DFT results

Task: estimate the MACE-MPA-0 (machine-learned potential) result for GaSc2N3 (I4/mmm, tetragonal) (-1.5% axial strain in the [001] direction).
Answer: volume 11 Å3/atom

Task: estimate the r2SCAN+rVV10 result for Pd4RbS2 (Cmmm, orthorhombic) (remark: the magnetic order is undecided).
Answer: maximum local magnetic moment 0.08 μ_B, saturation magnetic polarisation J_s 0.04 T, magnitude of the spin polarisation P at the Fermi energy 10 % and energy gain of the FM state over the most stable alternative spin configuration 1 meV per magnetic atom

Q: What does r2SCAN+U give for FeCuLa2O6 (Fm-3m, cubic)?
A: The m_e* is 0.82 m₀.

Q: What does HSE06 give for CdSrNa2As2 (Pmc21, orthorhombic)?
A: The computed minimum direct band gap is 0.72 eV.

Task: estimate the PW91 result for In2Ca (P63/mmc, hexagonal).
Answer: DOS within ~0.2 eV of E_F 0.166 states/eV per atom

Q: What does r²SCAN give for IrSr2K3O6 (C2/m, monoclinic)?
A: The maximum local magnetic moment is 0.87 μ_B and the saturation magnetic polarisation J_s is 0.00 T.

Task: estimate the r²SCAN result for InCo2Se3 (I-4m2, tetragonal).
Answer: crystallographic density D_x 5.54 g/cm3, decomposition energy (negative if stable) 59 meV per atom, cohesive energy of the solid 3.62 eV/atom and total DOS at the Fermi energy 0.19 per eV per atom

Task: estimate the r²SCAN result for ZnSr2O2Br2 (I4/mmm, tetragonal).
Answer: electronic dielectric permittivity ε_el (r2SCAN meta-GGA) 3.81

Q: What does r²SCAN give for NaSH·H2O (Cc)?
A: The volume is 15 Å3/atom.

Task: estimate the r²SCAN result for MnBaGe (P4/nmm, tetragonal).
Answer: crystallographic density D_x 5.45 g/cm3, decomposition energy (negative if stable) -52 meV per atom, cohesive energy of the solid 3.59 eV/atom and total DOS at the Fermi energy 0.10 per eV per atom

Q: What does PBEsol give for wurtzite indium nitride (-2.4% isotropic strain within the (0001) plane)?
A: The computed band-gap energy is 0.0 eV.
In the lab, unstrained InN (P63mc) shows a band gap of 0.7 eV (300 K, direct).

Q: What does PET-OMAD-S (machine-learned potential) give for GaBPSb (P3m1) (+1% biaxial strain in the (0001) plane)?
A: The volume is 19 Å3/atom.

Task: estimate the r²SCAN result for RuLaNH2 (P4/mmm, tetragonal).
Answer: crystallographic density D_x 7.65 g/cm3, cohesive energy of the solid 4.63 eV/atom and total DOS at the Fermi energy 0.383 per eV per atom

Task: estimate the HSE06 result for Cu2BeSiSe4 (Pmn21).
Answer: computed minimum direct band gap 1.92 eV

Task: estimate the PBEsol result for BaAlSiH (P3m1) (-0.8% uniaxial strain along [0001]).
Answer: computed smallest direct gap 1.172 eV

Task: estimate the r2SCAN+rVV10 result for CaLiF3 (Pnma, orthorhombic).
Answer: crystallographic density D_x 3.24 g/cm3, decomposition energy (negative if stable) 28 meV per atom and cohesive energy of the solid 5.13 eV/atom

Q: What does r²SCAN give for LuCsO2 (R-3m, rhombohedral)?
A: The crystallographic density D_x is 7.98 g/cm3, the decomposition energy (negative if stable) is 9 meV per atom and the cohesive energy of the solid is 5.53 eV/atom.
Measurements on LuCsO2 (phase not stated) find a density of 7.8 g/cm³.

Q: What does PBEsol give for PtTe (P42/mmc, tetragonal)?
A: The volume is 26 Å3/atom.
In the lab, PtTe (P63/mmc) shows a volume of 19.93 Å³/atom (diffraction).

Task: estimate the r²SCAN result for BiCaO3 (P3, trigonal).
Answer: crystallographic density D_x 6.86 g/cm3, cohesive energy of the solid 4.52 eV/atom and total DOS at the Fermi energy 0.172 per eV per atom

Task: estimate the r²SCAN result for SnHf3 (Pm-3n, cubic).
Answer: magnetization M 0.0 μ_B/atom

Task: estimate the PBEsol result for ordered Ga0.25Al0.75N (I-42m, tetragonal) (remark: doubtful).
Answer: hole eff. mass (directional harmonic avg.) 0.610 m₀

Task: estimate the r²SCAN result for InSn2Br5 (I4/mcm).
Answer: separation ΔE between the top valence band and the next lower band at the hole band edge 0.26 eV, closest approach in energy of the next band to the lowest conduction band in the vicinity of the CBM 0.43 eV, minimum splitting between the top two valence bands near the VBM 0.10 eV, abs(E_c↑ − E_c↓) 0.00 eV and depth of the highest opposite-spin valence state below the valence band maximum 0.00 eV

Q: What does HSE06 give for TcSr2NaH6 (Fm-3m, cubic)?
A: The computed minimum direct band gap is 2.77 eV.

Task: estimate the r2SCANh result for TiLi4Se4 (I-42m, tetragonal).
Answer: volume 23 Å3/atom

Q: What does r2SCANh give for trirutile magnesium bismuthate?
A: The magnetization M is 0.0 μ_B/atom.

Q: What does HSE06 give for VHfF6 (Fm-3m, cubic)?
A: The computed minimum direct band gap is 4.13 eV and the crystallographic density D_x is 4.20 g/cm3.

Task: estimate the PBE+D3 result for a neutral Cd interstitial in Cd3SSeTe (P3m1) (24-atom cell).
Answer: total spin moment per cell 0.000 μ_B and largest local magnetic moment (spin contribution) 0.000 μ_B

Q: What does PBE+D3(BJ) give for TaWSe3Te (P3m1, trigonal) (-1.6% axial strain in the [11-20] direction)?
A: The DOS within ~0.2 eV of E_F is 0.684 states/eV per atom, the strain energy is 2.239 meV per atom and the longitudinal stress in uniaxial tension (+) or compression (−) is -1.472 GPa.

Q: What does a learned potential, harmonic, on a structure that the potential relaxed and DFT didn't give for Rh2CoLaSi2 (Cmmm, orthorhombic)?
A: The frequency of the softest zone-centre optic mode with a machine-learning interatomic potential (negative when imaginary) is 73 cm^-1, the maximum phonon frequency at Γ from a machine-learned interatomic potential (no NAC) is 401 cm^-1, the MLIP-predicted frequency of the softest cell-doubling mode (negative for an unstable mode) is -114 cm^-1, the imaginary soft-mode frequency from an ML potential (most negative value, 0 if none) is -114 cm^-1 and the highest phonon wavenumber calculated with a machine-learning force field is 431 cm^-1.

Q: What does r2SCAN+rVV10 give for K2CeBr6 (C2/m)?
A: The crystallographic density D_x is 3.74 g/cm3, the decomposition energy (negative if stable) is 15 meV per atom and the cohesive energy of the solid is 3.56 eV/atom.

Task: estimate the r2SCANh result for K2MgTe2O6 (R-3m, rhombohedral).
Answer: enthalpy of formation -1.7 eV/atom

Task: estimate the HSE06@PBE result for AlB7N8 (Cm, monoclinic) (pressurized to 4 GPa).
Answer: computed smallest direct gap 3.643 eV